Computed values

PET-OMat-S (machine-learned potential) predicts that CrAg3 (No. 139) has a G_H of 29.14 GPa, a Hill Young's modulus E_H of 77.57 GPa, a Voigt-Reuss-Hill Poisson ratio ν_VRH of 0.331, a longitudinal sound velocity v_l (polycrystalline) of 3.594 km/s, a polycrystalline transverse sound velocity of 1.806 km/s and a θ_D from the mean sound velocity of 232.5 K.

r2SCAN+rVV10 predicts that 2H-MoSeS (No. 186) has a nearest-neighbour Mo–S distance of 2.41 Å and a nearest-neighbour Mo–Se distance of 2.52 Å.

TM predicts that the (110) facet of HfPdCuIn (No. 216) (13.6 Å film) has an electron work function of 4.3 eV.

MACE-MPA-0+D3(BJ) (machine-learned potential) predicts that Ge3Ga3Sb3SeS2 (No. 157) (-2% uniaxial strain along [11-20]) has a lowest Γ-point phonon frequency excluding acoustic modes (imaginary reported as negative) of 30.16 1/cm.

r2SCAN gives Zr4CuAu (No. 123) a volume of 20 Å3/atom.

r2SCAN predicts that the (001) facet of Tm3Pd3Ga8 (No. 71) has an adsorption energy of the undissociated H2 molecule with the r²SCAN meta-GGA of -0.22 eV.

HSEsol predicts that ordered MgSe0.8S0.2 (No. 36) has a net spin moment of 0.0 μB per atom.

LDA gives In2O3 (P63/mmc) a volume of 13 Å3/atom. When In2O3 (R-3c) is measured, the volume is 12.61 Å³/atom (diffraction).

HSE06 gives Nb substituting for Si in ZnSiAsP (No. 24) a (+/0) level relative to the valence band maximum of 0.50 eV, a (+/0) level's depth below the conduction band minimum of 1.32 eV, a (0/−) level relative to the valence band maximum of 1.35 eV and a (0/−) level's depth below the conduction band minimum of 0.46 eV.

HSE12 predicts that Zn substituting for Ni (site 3 of 4) in Fe3Co2Ni7 (No. 6) (1 in 14) (remark: doubtful: the cells may be in different spin or electronic states, so their differences needn't come from the stated change) has a mean density of states in a window of roughly ±0.4 eV centred on E_F of 0.179 states/eV per atom, a degree of spin polarisation around E_F of -3.41 %, a net spin magnetisation per cell of 36.75 μB and a maximum local spin moment of 3.455 μB.

r2SCAN + spin-orbit coupling gives p-type carriers in La2ZnTi2O8 (No. 115) a S (900 K, doping 1e+18 cm⁻³) of 825 μV K⁻¹, a S (900 K, doping 1e+19 cm⁻³) of 627 μV K⁻¹, a S (900 K, doping 1e+20 cm⁻³) of 430 μV K⁻¹ and a S (900 K, doping 1e+21 cm⁻³) of 240 μV K⁻¹.

HSE06 gives Tb5Mn2O12 (No. 12) (remark: 4f moments left out) a maximum magnitude of the atomic-sphere moment μ(Mn) of 2.60 μB and a maximum magnitude of the atomic-sphere moment μ(O) of 0.28 μB.

r2SCAN gives BaLa2O4 (Fd-3m) an electron effective mass of 0.55 m_e.

rev-vdW-DF2 gives α-PtO2 (No. 186) (-2% biaxial strain in the (0001) plane) a strain energy of 12.82 meV atom⁻¹ and a mean in-plane stress σ_∥ (positive = tensile) of -8.445 GPa.

r2SCAN+rVV10 gives CsTbZnSe3 (No. 63) (at 300 K) a median group velocity v_g of the heat carriers in the direction of maximum thermal conductivity of 1.3 km/s and a median τ_ph (heat carriers, highest-κ direction) of 10 ps.

HSE06 predicts that spinel Yb2MnSe4 has a theoretical smallest direct band-gap energy E_g,dir of 1.20 eV.

r2SCAN+rVV10 gives C12H8MnN2Se3Sn (No. 2) a net spin moment of 0.0 μB per atom.

r2SCAN predicts that Cu6TiNbS8 (P-4m2) has an E_form of -0.7 eV per atom.

r2SCAN gives the (001) facet of Li2Sr3 (No. 136) (a half-occupied layer of Li termination above Sr) an electron work function of 2.7 eV.

r2SCAN predicts that NiPdSi (No. 189) has a modulus of rigidity of 70.6 GPa, a Young's modulus of 190 GPa, a ν of 0.35, a ρ_calc of 8.60 g/cm3, an inverse volume compressibility of 205 GPa and a universal elastic anisotropy (A_U) of 1.0.

r2SCAN predicts that TaCoB2 (No. 62) has a modulus of rigidity of 194 GPa and a Young's modulus of 482 GPa.

r2SCAN gives Eu3Dy2Si3 (Pnma) a ρ_calc of 6.69 g/cm3, an energy above the convex hull of competing phases of 89 meV atom⁻¹ and a density of states at the Fermi energy of 0.71 per eV per atom.

r2SCAN+rVV10 gives a PbSe(110) [Fm-3m]/TlBiS2(10-14) [R-3m] junction a work per unit area to separate the interface into two free surfaces of 0.50 J/m2, a shortest distance across the interface of 2.88 Å and an interface dipole potential of 0.22 eV.

r2SCAN+rVV10 gives a LaH2(111) [Fm-3m]/MoTe2(0001) [P6_3/mmc] junction a shortest distance across the interface of 3.26 Å and an interface dipole potential of -1.97 eV.

r2SCAN+U gives La2CoGeO6 (No. 14) a single-crystal elastic constant C11 of 289 GPa, a single-crystal elastic constant C12 of 117 GPa, a single-crystal elastic constant C13 of 137 GPa, a single-crystal elastic constant C22 of 235 GPa, a single-crystal elastic constant C23 of 107 GPa and a single-crystal elastic constant C33 of 257 GPa.

r2SCAN gives CrGa2Sb2 (No. 72) a mean atoms-in-molecules (AIM) charge on Cr of 0.56 e, a mean atoms-in-molecules (AIM) charge on Ga of 0.14 e and a mean atoms-in-molecules (AIM) charge on Sb of -0.42 e.

r2SCAN gives LaNi2Sb2 (P4/nmm) a nearest-neighbour Ni–Sb distance of 2.54 Å and a nearest-neighbour La–Ni distance of 3.28 Å.

r2SCAN gives PtZn7 (No. 225) a single-crystal elastic constant C11 of 155 GPa, a single-crystal elastic constant C12 of 105 GPa and a single-crystal elastic constant C44 of 53.9 GPa.

r2SCAN+rVV10 gives ScGeTe3 (No. 11) an interband contribution to ε_2 at 0.5 eV of 16, an interband contribution to ε_2 at 0.75 eV of 10, an interband contribution to ε_2 at 1 eV of 8.3, an interband contribution to ε_2 at 1.25 eV of 5.7, an interband contribution to ε_2 at 1.5 eV of 4.2 and an interband contribution to ε_2 at 2 eV of 10.

r2SCAN predicts that the (010) facet of NaHClBr (No. 8) (6.6 Å film) has a height difference between the highest and lowest nuclei in the film of 4.572 Å and a shortest nearest-neighbor distance of 1.418 Å.

HSE06 gives Ca2PtInO6 (No. 14) a theoretical smallest direct band-gap energy E_g,dir of 0.70 eV.

r2SCAN gives PbBiSbO6 (No. 163) a mean Pb Bader volume of 14.0 Å3, a mean Bi Bader volume of 18.3 Å3, a mean Sb Bader volume of 9.1 Å3 and a mean O Bader volume of 14.5 Å3.